Ga5As4Sb (space group R3m) | HSE06 | computed smallest direct gap 0.442 eV
Tc5Si3 (112) surface (space group I4/mcm) | PBEsol | E_vac − E_F 4.79 eV
La2NiAu (space group Pmn21) | r2SCAN | N(E_F) with SOC 0.88 per eV per atom
YScPtAu (space group F-43m) | r2SCAN | absorption cross section per unit volume of a small sphere in water from 400 to 700 nm 30 μm²/μm³ | absorption cross section per unit volume of a small sphere in water from 700 to 1350 nm 7.2 μm²/μm³
LaYAl2O6 (space group Pmma), Pmma-ordered, unlike-pair fraction 67% | TPSS (remark: doubtful: it includes the strain energy of another functional's geometry) | heat of formation -3.42 eV atom⁻¹
Sr2SiO4 (space group I4/mmm) | LDA | computed energy band gap 4.10 eV
CaAs4 (space group P41212) | r²SCAN+rVV10 | elastic stiffness C11 54.3 GPa | elastic stiffness C12 38.2 GPa | elastic stiffness C13 33.5 GPa | elastic stiffness C33 73.7 GPa | elastic stiffness C44 20.4 GPa | elastic stiffness C66 27.0 GPa
delta′-Ti2N (100) surface | r2SCAN | E_vac − E_F 3.26 eV
ScPtGaGe (space group C2/m) | r2SCAN | average interband ε₂ between 800 and 2500 nm 27
TaGa3 (space group I4/mmm) | r2SCAN | absorption cross section per unit volume of a small sphere in water from 400 to 700 nm 4.9 μm²/μm³ | absorption cross section per unit volume of a small sphere in water from 700 to 1350 nm 1.7 μm²/μm³
TmTcF7 (space group P21) | r2SCAN | paramagnetic Curie temperature θ_p with 4f moments omitted -10 K
cubic Laves phase GdIr2 | HSE06, corrected for spin-orbit coupling | heat of formation -0.82 eV atom⁻¹; vs experimental value: formation enthalpy = -0.71 eV/atom (powder, direct synthesis calorimetry)
Mo3W3Sn2 (space group R-3) | PBEsol | compression modulus 247 GPa
Nb4FeP (space group I422), (332) surface | r2SCAN | E_vac − E_F 4.07 eV
CrHPO3·2H2O (space group P212121) | r²SCAN+U shifted to the HSE06 gap | photon energy hν at the 1 per micron onset of direct absorption 4.54 eV | computed absorption threshold measured from the band-gap energy 0.03 eV | photon energy hν at the 10 per micron onset of direct absorption 7.64 eV | α at 589 nm (direct transitions only) 0.00 per μm | ideal PCE at 0.5 μm absorber thickness (direct transitions only) 0.0 %
SrCaIr3Rh (space group R-3m), R-3m-ordered, unlike-pair fraction 75% | PET-OMat-S (machine-learned potential) | heat of formation -0.35 eV atom⁻¹